DFT results

We ran HSE06 on Ca on Hf's site next to In on Hf's site in monoclinic HfO2 [P21/c] and found that its binding energy (Fermi level in the middle of the gap, positive if bound) is -0.33 eV and its binding energy (Fermi level at the conduction band minimum, positive if bound) is -0.33 eV.

We ran r2SCAN on Al1 Co1 Fe1 [P3m1] and found that its magnetic moment per atom is 1.10 μB per atom.

We ran HSE06 on Ba2CdAs2 [Cmc21] and found that its calculated bandgap energy is 1.03 eV.

We ran OFR2 on ZrGeO4 [I-4m2] and found that its electron effective mass is 0.58 mₑ.

When the point defect v_O in α-quartz GeO₂ [P3₁21] is calculated with DD-RSH-CAM (remark: further charges may be stable), the E(2+/0) - E_VBM is 4.31 eV and the E_CBM - E(2+/0) is 4.25 eV.

Experimentally, LaAlO3 (R-3c) has a thermal conductivity of 9 W/(m K) (295 K). When rhombohedral LaAlO₃ [R3̄c] is calculated with r2SCAN, the phononic thermal conductivity κph parallel to the crystallographic a axis at room temperature from the BTE at the r2SCAN level is 9.20 W m-1 K-1, the b-axis lattice thermal conductivity at room temperature from the Boltzmann transport equation with r2SCAN is 9.20 W m-1 K-1, the lattice thermal conductivity κL in the c direction at room temperature from the phonon BTE with the r2SCAN functional is 11.50 W m-1 K-1, the r2SCAN BTE mean free path Λ50 at 50% thermal conductivity accumulation at room temperature is 4.2 nm, the average lattice thermal conductivity κL at room temperature without isotope scattering (Boltzmann transport equation, r2SCAN) is 9.97 W m-1 K-1 and the four-phonon contribution to the total scattering rate of heat-carrying phonons at room temperature (BTE, r2SCAN) is 9.3 %.

We ran r2SCAN on Au1 La1 Zn4 [Cmcm] and found that its ε2^inter(0.5 eV) is 130, its ε2^inter(0.75 eV) is 70, its ε2^inter(1 eV) is 46, its ε2^inter(1.25 eV) is 42, its ε2^inter(1.5 eV) is 26 and its ε2^inter(2 eV) is 13.

When B2 LuAu is calculated with r2SCAN, the real permittivity ε′ at 633 nm is -5.7 and the ε″(633 nm) is 4.4.

We ran r2SCAN on TaNb5Ir2 [P-4m2] and found that its total DOS at the Fermi energy calculated with SOC is 0.50 per eV per atom and its E_coh with spin-orbit coupling is 7.02 eV per atom.

When Ag migration by the interstitial mechanism in La2O3 (hexagonal, charge +1) is calculated with HSE06 (remark: this method missed its lab check), the (0 0 1) in-plane migration barrier is 0.72 eV.

We ran r²SCAN+rVV10 on a film of cubic CoAl₂O₄(110) on orthorhombic LaGaO₃(100) and found that its work of interfacial separation is 3.15 J/m², its shortest interatomic distance across the interface is 1.82 Å and its interfacial dipole is 0.74 eV.

When the point defect S_Sn in Ge1 S3 Sn1 [P2₁/c] is calculated with r²SCAN+rVV10 with HSE06 band edges (remark: further charges may be stable), the emission FWHM at room temperature for electron capture in charge state +1 is 0.38 eV.

We ran r2SCAN on Lu2Cu(SO4)2(TeO3)2 [P-1] and found that its band-gap shift per unit pressure is -17.4 meV/GPa, its calculated volumetric deformation potential of the energy gap is 0.81 eV, its calculated hydrostatic deformation potential of the lowest direct gap (dE/d ln V) is 0.82 eV, its logarithmic derivative of the magnetic moment with respect to volume is -0.09 and its bulk modulus under hydrostatic loading is 46.4 GPa.

When Ag1 Cu1 In6 Ni4 [P2/m] (uniaxially strained by +2.4% along [100], zero transverse strain) is calculated with vdW-DF2, the calculated bandgap energy is 0.00 eV.

When Mg2Fe3Ga [P63/mmc] is calculated with r2SCAN, the density is 5.23 g cm⁻³, the E_compound − E_competing phases is 103 meV atom⁻¹, the cohesive energy is 3.36 eV per atom and the DOS at EF is 0.59 per eV per atom.

We ran r²SCAN shifted to the HSE06 gap on LiPbInO4 [Imma] and found that its calculated absorption onset energy minus bandgap is 0.78 eV, its lowest photon energy with direct absorption coefficient α_dir ≥ 10 μm⁻¹ is 3.77 eV, its direct absorption coefficient at 589 nm is 0.00 per μm and its limiting efficiency of a 0.5-micrometre-thick solar cell based on the direct absorption spectrum is 2.3 %.

When a film of face-centered cubic Ag(111) on cubic K₂Pt(111) is calculated with r²SCAN+rVV10 (remark: this method failed a lab check: work of separation), the work of interfacial separation is 1.01 J/m².

When Cs1 Cu2 F7 [C2/c] is calculated with r2SCAN, the valence-band separation Ev1 − Ev2 is 0.00 eV.

We ran r²SCAN+U on Cr1 Mn3 O24 P6 [R3] and found that its magnetic moment per atom is 0.26 μB per atom.

We ran RPA@PBEsol on Al4 Co3 Rh1 [Im3̄m] (remark: doubtful: it includes the strain energy of another functional's geometry) and found that its ΔEf is -0.62 eV per atom.

We ran r2SCAN on Bi1 Sb1 Zr6 [Pm3̄] and found that its distance between nearest zirconium atoms is 2.80 Å, its nearest-neighbour Zr–Sb distance is 3.15 Å and its nearest-neighbour Zr–Bi distance is 3.16 Å.

We ran PBEsol on Co2 In1 Mn1 [Fm3̄m] and found that its Debye temperature ΘD from the average sound velocity is 393.6 K.

When Fe6 Ga1 Ge1 [P6̄m2] is calculated with r2SCAN, the ε2^inter(3 eV) is 14 and the ε2^inter(5 eV) is 7.3.

We ran r2SCAN on Ca2Au3In4Si2 [Cmmm] and found that its bulk modulus B0 is 74 GPa.

When TiNb2NiSi4 [Pm] is calculated with HSE06, the density of states within about 0.2 eV of the Fermi energy is 0.245 states/eV per atom.

When Ba1 Cs1 O4 V1 [Pnma] is calculated with r²SCAN + spin-orbit coupling, the band gap Eg including spin-orbit coupling (r2SCAN) is 4.42 eV.

We ran r²SCAN+rVV10 on a film of cubic NiAl(110) on cubic Rb₂Te(110) (remark: this method failed a lab check: work of separation) and found that its work of interfacial separation is 0.596 J/m².

When Ga1 La1 Pt2 [Pnma] is calculated with r2SCAN, the reflectance at a wavelength of 450 nm is 49 %, the reflectance at a wavelength of 550 nm is 54 %, the reflectance at a wavelength of 633 nm is 57 % and the reflectance at a wavelength of 650 nm is 57 %.

When a (100)-oriented surface of B1 Ba1 Mn1 O4 [Pnma] (half a plane of O termination above B) is calculated with r²SCAN+U, the sphere-integrated magnetisation of the outermost manganese atoms is 3.22 μB.

We ran r²SCAN+rVV10 on C₁₀H₁₆N₈O₃ [I4₁] and found that its electron DOS effective mass is 12 mₑ, its effective DOS Nc (T = 300 K) is 1.1e+21 cm⁻³, its spacing of the two lowest CBs is 0.00 eV, its hole mass is 12 mₑ, its mdh* is 6.5 mₑ and its VB effective density of states at room temperature is 4.1e+20 cm⁻³.

When Nb3 Ta1 [Fm3̄m] is calculated with r2SCAN, the bulk modulus B0 is 182 GPa.

We ran PET-MAD-S 1.6 (machine-learned potential) on zincblende BP [F4̄3m] (uniaxial [001] strain of -1.6%) and found that its lowest optical-branch frequency at the BZ center (negative for an imaginary mode) is 811.6 cm^-1.